DFT results

| compound | symmetry | system | theory | remark | result | experiment |
|---|---|---|---|---|---|---|
| tetragonal Ti$_{2}$WCr$_{3}$ | P4/mmm | - | r2SCAN meta-GGA | - | crystal density 8.444 g/cc; ⟨d$_{NN}$⟩ 2.636 Å; unit-cell parameter a 3.042 Å; cell length c 9.258 Å; d$_{avg}$ (Cr site to first-shell neighbours) 2.779 Å | - |
| orthorhombic Sc$_{2}$S$_{3}$ | Fddd | Sc 2p, reference: scandium, in space group 194 | r2SCAN meta-GGA | - | binding energy relative to the valence band maximum 399.43 eV; binding energy shift ΔE$_{B}$ 1.13 eV; initial-state term of the binding energy shift ΔE$_{B}$ -0.25 eV; final-state screening contribution to the chemical shift 1.38 eV | - |
| rock-salt CsH | - | - | LAK | - | unit-cell parameter a 6.369 Å | a = 6.39 Å (rock salt) |
| monoclinic La$_{4}$RhSb | C2/c | recoil-free γ-ray resonance absorption by antimony-121 | r2SCAN meta-GGA | - | isomer shift at Sb nuclei (InSb standard) 1.21 mm/s; Sb quadrupole coupling constant -4.38 mm/s; EFG V$_{zz}$ (Sb) 9.98 ×10²¹ V/m²; η$_{Q}$(Sb) 0.01 | - |
| orthorhombic Ba$_{2}$Au$_{5}$Sb$_{3}$ | Ibam | - | r²SCAN+rVV10 | - | computed band gap with SOC 0.00 eV | - |
| F-terminated diamond(110)–NbH$_{2}$ interface | - | - | r²SCAN with HSE06 band edges | this method failed its lab check | electron barrier height 0.89 eV; hole barrier height 4.41 eV | - |
| tetragonal Pd$_{5}$AlGe | P4/mmm | - | r2SCAN meta-GGA | - | ρλ along the worst axis 16.2 ×10⁻¹⁶ Ω m² | - |
| orthorhombic Bi$_{31}$CrO$_{32}$Se$_{16}$ | Cmm2 | - | r2SCAN meta-GGA | - | volume per atom 18.6 Å^3/atom | - |
| CuAu-ordered CuInS$_{2}$ | - | +1% uniaxial strain along [110] | HSE06 hybrid DFT | - | unit-cell parameter a 3.954 Å; cell length c 5.495 Å; crystal density 4.687 g/cc; ⟨d$_{NN}$⟩ 2.375 Å; minimum distance from S to its nearest neighbors 2.341 Å; distance from S to its farthest first-shell neighbor 2.478 Å | unstrained CuInS2 (chalcopyrite, I-42d): density = 4.75 g/cm³; unstrained CuInS2 (P-4m2): a = 3.932, c = 5.498 Å (single crystal, single-crystal X-ray diffraction) |
| rhombohedral Y$_{3}$Ir$_{8}$Zn | R3m | - | r2SCAN meta-GGA | - | energy width ΔE of the hyperbolic window 0.00 eV; average interband ε₂ between 800 and 2500 nm 59 | - |
| β-Ga$_{2}$Se$_{3}$ | Cc | Se$_{Ga}$, site 4a at 0.03 0.25 0.5 | DD-RSH-CAM | further charges may be stable | E(+3/+1) - E$_{VBM}$ 0.58 eV; E$_{CBM}$ - E(+3/+1) 1.94 eV; E(+1/0) - E$_{VBM}$ 0.60 eV; E$_{CBM}$ - E(+1/0) 1.92 eV; E(0/-1) - E$_{VBM}$ 0.81 eV; E$_{CBM}$ - E(0/-1) 1.71 eV | - |
| CsNaAl2Br8 | R-3 | - | r²SCAN+rVV10 shifted to the HSE06 gap | - | photon energy at which the direct absorption coefficient reaches 1 μm⁻¹ 5.80 eV; computed absorption onset energy minus bandgap 0.14 eV; photon energy at which the direct absorption coefficient reaches 10 μm⁻¹ 6.49 eV; direct absorption coefficient at 589 nm 0.00 per μm; theoretical maximum power conversion efficiency of a 0.5 μm thick solar cell from direct absorption 0.0 % | - |
| YAgNi | Imma | - | MACE-MPA-0 (machine-learned potential) | - | lowest ω$_{opt}$(Γ) (< 0 if imaginary) 32.52 cm^-1 | - |
| rhombohedral V$_{2}$PtN | R$\bar{3}$m | - | r2SCAN meta-GGA | The state that began with all its spins parallel has lost its moments, and lies 5.4 meV per spin above this order in r2SCAN, which is far less than parallel spins do in the model. So its spins don't follow the model, and none of these values can be relied on | mean-field estimate of the ordering temperature 243 K; magnon bandwidth W 186 meV | - |
| orthorhombic AgSe | Cmcm | - | r²SCAN+rVV10 | - | average interband ε₂ between 800 and 2500 nm 4.8 | - |
| tetragonal Cu$_{2}$InAlTe$_{4}$ | I$\bar{4}$ | - | r2SCAN meta-GGA | signs depend on the cell's orientation | SHG tensor component d$_{14}$ 93.2 pm/V; SHG tensor component d$_{31}$ -19.1 pm/V | - |
| hexagonal NbCu$_{2}$ | P6/mmm | - | derived from VASP (r²SCAN) and from the RPA on formation and cohesion (on r²SCAN's orbitals) | - | absolute difference between the RPA and DFT formation energies 0.001 eV/atom | - |
| orthorhombic KPdZrF$_{7}$ | Pnna | - | r2SCAN meta-GGA | - | c-axis hole mass m$_{h}$,c 8.4 m₀; hole effective mass along the a axis 15 m₀ | - |
| hcp Hf | P63/mmc | - | r2SCAN meta-GGA | - | zero-point lattice expansion ΔV/V 0.16 % of volume; 300 K volume 22.49 Å^3/atom; ρ(300 K) 13.18 g/cc; bulk modulus without zero-point or thermal effects 110 GPa; 0 K bulk modulus 110 GPa; 300 K bulk modulus 109 GPa | volume = 22.38 Å³/atom (diffraction), density = 13.31 g/cm³ (hexagonal, 298 K), bulk modulus = 108.85 GPa (298 K) |
| CaC2 | I4/mmm | (110) surface | r2SCAN meta-GGA | - | valence band maximum below the vacuum level 5.17 eV | - |
| Ra3MnN3 | P63/m | - | r²SCAN+rVV10 | - | number of interstitial electrons per formula unit 0.10 | - |
| tetragonal Ni$_{5}$Pd$_{3}$ | P4/mmm | - | r2SCAN meta-GGA | - | ΔE$_{f}$ 0.04 eV/atom | - |
| tetragonal Li$_{2}$O | P4$_{2}$/mnm | - | r2SCAN meta-GGA | - | highest lattice vibrational frequency 780 cm^-1; highest zone-center longitudinal optical phonon frequency 780 cm^-1; average phonon frequency ⟨ω⟩ 429 cm^-1; Debye temperature Θ$_{D}$ based on the mean phonon frequency ⟨ω⟩ 823 K; largest gap in the vibrational density of states (VDOS) 0 cm^-1; ZPE 79.8 meV per atom | - |
| tetragonal Sc$_{2}$SbN | P4/nmm | - | r2SCAN meta-GGA | - | plasma energy ħω_p 1.60 eV; rms electron group velocity at E$_{F}$ 4.44 ×10⁵ m/s; ρ·λ 89.7 ×10⁻¹⁶ Ω m²; smallest principal plasma frequency 1.53 eV; largest intraband plasma frequency 1.64 eV; ρ$_{0λ}$ along the best axis 83.6 ×10⁻¹⁶ Ω m² | - |
| tetragonal Mg$_{14}$NiCoO$_{16}$ | P4/mmm | - | r²SCAN+U shifted to the HSE06 gap | - | photon energy at which the direct absorption coefficient reaches 1 μm⁻¹ 5.33 eV; computed absorption onset energy minus bandgap 0.66 eV; photon energy at which the direct absorption coefficient reaches 10 μm⁻¹ 5.61 eV; direct absorption coefficient at 589 nm 0.00 per μm; theoretical maximum power conversion efficiency of a 0.5 μm thick solar cell from direct absorption 0.0 % | - |
| monoclinic Mn$_{2}$RhSe$_{4}$ | C2/m | - | r2SCAN meta-GGA | - | shear modulus μ 25 GPa; elastic modulus 67 GPa | - |
| trigonal GaGeAsSe | P3m1 | - | r²SCAN + SOC | The undoped crystal's own electrons and holes change the coefficient by 10 μV/K or more up to 10¹⁸ per cm³ at 900 K, and the second set's often at heavier doping and lower temperature too. Those values hang on the gap, and on giving electrons and holes the same relaxation time. r2SCAN usually makes a gap too narrow. HSE06 gives these bands a gap of 1.10 eV | Seebeck coefficient S of the undoped material at 600 K -85 μV/K; Seebeck coefficient S of the undoped material at 900 K -72 μV/K | - |
| orthorhombic PdZn$_{2}$ | Fddd | - | r2SCAN meta-GGA | - | volume per atom 14.0 Å^3/atom | - |
| NbV4In | F-43m | - | r2SCAN meta-GGA | With all its spins parallel, the crystal lies 0.22 meV per spin above this order in r2SCAN, which is far less than in the model. So its spins don't follow the model, and none of these values can be relied on | Néel temperature 19 K; mean-field estimate of the ordering temperature 43 K; Weiss temperature -90 K; magnon bandwidth W 100 meV; largest spin-wave velocity 36 km s⁻¹; lowest spin-wave speed c$_{min}$ 24 km s⁻¹ | - |
| orthorhombic Pd$_{2}$B(010)/tetragonal BaSrTi$_{2}$O$_{6}$(100) [perovskite (110)] stack | - | - | r²SCAN+rVV10 | this method failed a lab check: work of separation | interfacial work of separation 1.10 J m-2 | - |
| monoclinic CH$_{7}$N$_{3}$O$_{4}$S | P2$_{1}$/c | - | r²SCAN+rVV10 | - | EFG V$_{zz}$ (C) 2.89 ×10²¹ V/m²; η$_{Q}$(C) 0.01; EFG V$_{zz}$ (S) 4.89 ×10²¹ V/m²; η$_{Q}$(S) 0.41; absolute value of the nuclear quadrupole coupling constant of sulfur 8.21 MHz; highest nuclear quadrupole resonance frequency of sulfur 4.22 MHz | - |
| trigonal Ti$_{3}$S$_{3}$Se$_{2}$Te | P3m1 | on the lattice of Mo3S3Se2Te | HSE06+D3(BJ) | - | computed bandgap energy 0.00 eV | - |